Computed values

Na3TcO5 (P3_121) by DFT-HSE06 → calculated band gap 3.04 eV
Sc3IrRuTl (I4/mmm) by DFT-HSE06 → calculated band gap 0.00 eV
livingstonite (HgSb4S8) by HSE06, corrected for spin-orbit coupling → calculated band gap 2.18 eV; vs measured: band gap 1.68 eV
Ag2SnGeBr6 (R3) by DFT-HSE06 → calculated band gap 2.95 eV
Cu2Sn2Cl7 (C2/m) by r2SCAN+rVV10 → calculated band gap 0.22 eV
Ti4Co3 (R-3) by DFT-r2SCAN → calculated band gap 0.00 eV
Pd3Se (Cmcm) by HISS → calculated band gap 0.00 eV
rhodium (P6_3/mmc) by r2SCAN+SOC → calculated band gap 0.00 eV; vs measured: Rh (Fm-3m): band gap 0 eV (a metal, no gap)
Sc4AsPSe2 (P2/m) by DFT-r2SCAN → calculated band gap 0.00 eV
MnNi6Rh2 (C2/m) by DFT-r2SCAN → calculated band gap 0.00 eV
monoclinic aluminum niobate (C2/m) by GW (G₀W₀@HSE06) → calculated band gap 6.05 eV
Na3AgNp3S8 (R-3m) by DFT-HSE06 → calculated band gap 1.34 eV
Ag2ZrTe3 (C2/m) by DFT-HSE06 → calculated band gap 0.89 eV
Pd7Al (I4/mmm), +0.8% biaxial strain in the (001) plane by SCAN+rVV10 → calculated band gap 0.00 eV
KVCl6 (C2/c) by DD-RSH-CAM → calculated band gap 2.68 eV
orthorhombic zinc silicon nitride by GW (G₀W₀@r2SCAN) → calculated band gap 5.23 eV